DFT results

## K3Ca2NbO6 (space group C2/m)
r²SCAN results
volume: 15 Å³ per atom

## ScPb$_2$TaO$_6$ (space group No. 123)
GGA-PBEsol results
volume: 13 Å³ per atom

## Zr$_3$N (space group No. 194)
r²SCAN results
volume: 18 Å³ per atom

## V2NiSi2 (space group P4/mbm)
PET-OMat-S (machine-learned potential) results
volume: 13 Å³ per atom

## Cs$_2$PbCuCl$_5$ (space group No. 36)
r²SCAN+rVV10 results
volume: 31 Å³ per atom

## In$_2$Ga$_2$PSb$_3$ (space group No. 156), -0.8% (0001) biaxial strain
r²SCAN results
volume: 29 Å³ per atom

## Hf5Sn4 (space group P63/mcm)
r²SCAN results
volume: 22 Å³ per atom

## MgZnC$_2$N$_4$ (space group No. 166), m/n superlattice, m = 2, n = 2
r²SCAN results
volume: 11 Å³ per atom

## Ga$_4$AlSb$_5$ (space group No. 44)
r²SCAN+rVV10 results
volume: 29 Å³ per atom

## Ag2CuGaSe4 (space group I-4)
r²SCAN results
volume: 24 Å³ per atom

## HgZn$_2$In$_2$Cl$_6$ (space group No. 2)
r²SCAN+rVV10 results
volume: 27 Å³ per atom

## Ni5PtSn2 (space group I4/mmm)
r²SCAN results
volume: 13 Å³ per atom

## kesterite Cu$_2$ZnSnS$_4$, +1.6% (110) biaxial strain
GGA-PBEsol results
volume: 20 Å³ per atom
experiment: unstrained Cu2ZnSnS4 (I-4): volume = 20.02 Å³/atom (293 K, diffraction)

## KSnH (space group No. 40)
HSE results
volume: 28 Å³ per atom

## C$_{16}$H$_{22}$Ce$_2$O$_{14}$P$_4$ (space group No. 2)
r²SCAN+rVV10 results
volume: 10 Å³ per atom

## HfCoNiSi$_3$ (space group No. 160), +0.5% (0001) biaxial strain
DFT-LDA results
volume: 14 Å³ per atom

## Sc3Zn4Si2 (space group P-62m)
GGA-PBEsol results
volume: 16 Å³ per atom

## Ti (space group No. 227)
AM05 results
volume: 18 Å³ per atom
experiment: Ti (P63/mmc): volume = 17.66 Å³/atom (diffraction)

## BaLiSi (space group P63/mmc)
r²SCAN+SOC results
volume: 29 Å³ per atom

## Li$_3$PO$_4$ (space group No. 121)
GGA-PBEsol results
volume: 10 Å³ per atom
experiment: Li3PO4 (Pnma): volume = 9.85 Å³/atom (diffraction)

## CsKH$_4$N$_2$ (space group No. 6)
r²SCAN results
volume: 16 Å³ per atom

## B2 FeSi
MACE-MPA-0 (machine-learned potential) results
volume: 10 Å³ per atom

## LiSr$_2$Ge$_3$ (space group No. 58)
r²SCAN results
volume: 25 Å³ per atom

## Sc5GeTe4 (space group I4/m)
r²SCAN results
volume: 25 Å³ per atom

## Sc$_3$Bi$_2$Se (space group No. 12)
r²SCAN results
volume: 25 Å³ per atom

## SrScAs (space group No. 129)
GGA-PBEsol results
volume: 28 Å³ per atom

## UCuGa (space group No. 194)
r²SCAN results
volume: 18 Å³ per atom

## Sr2AgSb2 (space group C2/m)
r²SCAN+rVV10 results
volume: 31 Å³ per atom

## C15b ZrNi$_5$
RPBE results
volume: 13 Å³ per atom

## KLiBe$_2$P$_2$ (space group No. 164)
r²SCAN results
volume: 17 Å³ per atom

## CsTaO3 (space group P4mm)
r²SCAN results
volume: 18 Å³ per atom

## Fe6Si5 (space group C2/m)
r²SCAN results
volume: 12 Å³ per atom